DFT results

HgCr$_{2}$F$_{6}$ (No. 227) by r2SCAN+U => volume per atom 15 A^3/atom
Ba$_{2}$Nb$_{5}$O$_{5}$N$_{4}$ (No. 123) by r2SCAN => volume per atom 14 A^3/atom
1T-SnS$_{2}$, ε$_{biax}$ = -2% in the (0001) plane by SevenNet-l3i5+D3(BJ) (machine-learned potential) => volume per atom 22 A^3/atom
AlBAs$_{2}$ (No. 160), ε$_{biax}$ = -0.8% in the (0001) plane by PBEsol => volume per atom 18 A^3/atom
GaBP$_{2}$ (No. 156) by SevenNet-l3i5 (machine-learned potential) => volume per atom 16 A^3/atom
cubic antiperovskite Ca$_{3}$NBi by PET-OMAD-S (machine-learned potential) => volume per atom 23 A^3/atom [experiment: volume = 23.36 Å³/atom (diffraction)]
LiC (Immm), at 8 GPa by PBEsol => volume per atom 10 A^3/atom [experiment: LiC (Immm) at ambient pressure: volume = 11.99 Å³/atom (diffraction)]
NaBeN (No. 64) by r2SCAN+rVV10 => volume per atom 11 A^3/atom
BaTiSi$_{3}$O$_{9}$ (No. 173) by r2SCAN+rVV10 => volume per atom 14 A^3/atom [experiment: BaTiSi3O9 (P-6c2): volume = 13.31 Å³/atom (diffraction)]
NaFeF$_{4}$ (No. 65) by r2SCAN+U => volume per atom 13 A^3/atom [experiment: NaFeF4 (P21/c): volume = 12.99 Å³/atom (diffraction)]
B2 NiAl (Pm-3m) by EAM (force field) => volume per atom 11 A^3/atom [experiment: volume = 11.96 Å³/atom (diffraction)]
LiEuCdGe (F-43m) by r2SCAN => volume per atom 22 A^3/atom
NbRuSi (No. 189) by r2SCAN => volume per atom 15 A^3/atom
Cs$_{3}$RhClF$_{5}$ (No. 8) by r2SCAN+rVV10 => volume per atom 23 A^3/atom
BiCl3 (Pnma) by r2SCAN+D4 => volume per atom 30 A^3/atom [experiment: BiCl3 (Pna21): volume = 27.58 Å³/atom (diffraction)]
Mo$_{3}$Ag (No. 123) by PET-OMAD-S (machine-learned potential) => volume per atom 16 A^3/atom